Calculated properties

Crystal & Symmetry & System & Method & Volume per atom [A^3/atom] & observed \\
\hline
CaSb$_{2}$O(PO$_{4}$)$_{2}$ & Pnma, #62 & - & r²SCAN & 13.6 & - \\
LaIr$_{3}$ & R$\bar{3}$m, #166 & - & BEEF-vdW & 19.0 & - \\
La3Ni2PtSn3 & P-62m & - & r²SCAN & 22.8 & - \\
MgAlO(BO$_{3}$) & Ccc2, #37 & - & r²SCAN & 11.1 & MgAlO(BO3) (Pnma): volume = 8.66 Å³/atom (diffraction) \\
ZrPd & Cmcm & - & LAK & 19.9 & - \\
Al2C & P63/mmc & - & r²SCAN & 13.1 & - \\
Fe$_{2}$Ni$_{7}$ & P$\bar{6}$2m, #189 & - & PET-OMat-S (machine-learned potential) & 11.1 & - \\
Mn2InF5 & P21 & - & r²SCAN+U & 14.1 & - \\
IrGe4 & P3121 & -3% biaxial strain in the (0001) plane & GGA-PBEsol & 16.6 & - \\
Ca3MgGe8O20 & Pm & - & r²SCAN & 10.7 & - \\
Pb$_{2}$ClF$_{5}$ & I4mm, #107 & - & GGA-PBEsol & 24.3 & - \\
zeta′-Au$_{5}$Sn & - & +1.5% (0001) biaxial strain & HSE & 18.6 & unstrained Au5Sn (R32): volume = 17.88 Å³/atom (diffraction) \\
KPd$_{2}$In$_{3}$ & P6/mmm, #191 & - & r²SCAN+rVV10 & 24.5 & - \\
Na2LiGaF6 & Fm-3m & - & HSE & 11.5 & - \\
Cu$_{3}$NbTe$_{2}$S$_{2}$ & Cmm2, #35 & - & HSE06+D3 & 22.1 & - \\
MgHg4SeTe4 & Imm2 & - & GGA-PBEsol & 32.9 & - \\
Sb$_{4}$S$_{2}$TeSe$_{3}$ & Pm, #6 & - & PET-MAD-S 1.6+D3(BJ) (machine-learned potential) & 27.3 & - \\
MgCdCo$_{2}$Ni$_{2}$In$_{2}$ & P$\bar{4}$m2, #115 & under an applied pressure of 2 GPa & GGA-PBEsol & 14.1 & - \\
barium indate & I$\bar{4}$2m, #121 & - & SevenNet-l3i5 (machine-learned potential) & 18.2 & Ba2In2O5 (Ima2): volume = 16.97 Å³/atom (diffraction) \\
KTlBr$_{2}$ & P4/mmm, #123 & - & r²SCAN+rVV10 & 35.5 & - \\
Sr$_{2}$IrIn$_{2}$As$_{3}$ & P$\bar{6}$m2, #187 & - & r²SCAN & 26.5 & - \\
Zn2AuGaTe4 & I-42m & - & r²SCAN+rVV10 & 28.8 & - \\
KLiNp$_{2}$Br$_{8}$ & P$\bar{1}$, #2 & - & r²SCAN+rVV10 & 33.9 & - \\
AuCu$_{3}$Sn$_{4}$ & P$\bar{3}$m1, #164 & - & r²SCAN & 19.6 & - \\
Ba3Sr5Ca2Zn2 & Imm2 & - & DFT-LDA & 38.8 & - \\
Hf2ZrTiN2 & P2/m & 2 + 2 superlattice & r²SCAN & 15.0 & - \\
LiAg2F4 & Fddd & - & r²SCAN & 13.4 & - \\
LiCo2GaS4 & I-42m & - & r²SCAN & 19.0 & - \\
FePd$_{4}$Ag$_{2}$ & R$\bar{3}$m, #166 & - & r²SCAN & 15.2 & - \\
double perovskite MgLa$_{2}$GeO$_{6}$ & - & under an applied pressure of 5 GPa & GGA-PBEsol & 11.3 & - \\
AgRuF4 & P21/c & - & LAK & 13.7 & - \\
Cu2ZnSiTe2S2 & Fmm2 & - & r²SCAN & 22.0 & - \\